Measured properties

Researchers measured Ba3(VO4)2 (R-3m, powder, diffuse reflectance) and found that its band gap is 3.8 eV. Researchers measured Ti0.985P0.015O2 (I41/amd, film, UV-vis transmission) and found that its band gap is 3.36 eV.